DFT results

Sc4GeAsSe2 [P2/m, No. 10]
functional: r2SCAN
bulk elastic modulus: 85 GPa

SbSe2 [Cmc21]
functional: r2SCAN+rVV10
bulk elastic modulus: 26 GPa

Nb4Ir4Ga2BiSb [I-4]
functional: PBEsol
bulk elastic modulus: 186 GPa

MgAuF6 [R-3]
functional: r2SCAN
bulk elastic modulus: 34 GPa

Nb4Zn [Fmmm]
functional: r2SCAN
bulk elastic modulus: 162 GPa

Ge2AsTe6 [C2/c, No. 15]
functional: r2SCAN
bulk elastic modulus: 24 GPa

Au4PdIr3La8 [R-3m, No. 166]
functional: r2SCAN
bulk elastic modulus: 65 GPa

Pt3Ag2O8 [C2/m, No. 12]
functional: r2SCAN
bulk elastic modulus: 111 GPa

CoI2O6 [P3, No. 143]
functional: r2SCAN+U
bulk elastic modulus: 37 GPa
experiment: CoI2O6 (P21): bulk modulus = 29.8 GPa (powder, high-pressure X-ray diffraction)

AgCa2 [I4/mcm, No. 140]
functional: PBEsol
bulk elastic modulus: 32 GPa

Sn3Ni2 [P-3m1, No. 164]
functional: PET-OMat-S (machine-learned potential)
bulk elastic modulus: 79 GPa

CsPSSe2 [Immm]
functional: PET-OMAD-S (machine-learned potential)
bulk elastic modulus: 8 GPa

Zr2GeTe [R3m, No. 160]
functional: r2SCAN
bulk elastic modulus: 102 GPa

HgGeSe [P3m1, No. 156]
functional: r2SCAN+rVV10
bulk elastic modulus: 23 GPa

Ba2CaCoV2F14 [C2/c]
functional: r2SCAN+U
bulk elastic modulus: 67 GPa

Au2Ag2ZrMg2Sc [P-4m2, No. 115]
functional: r2SCAN
bulk elastic modulus: 102 GPa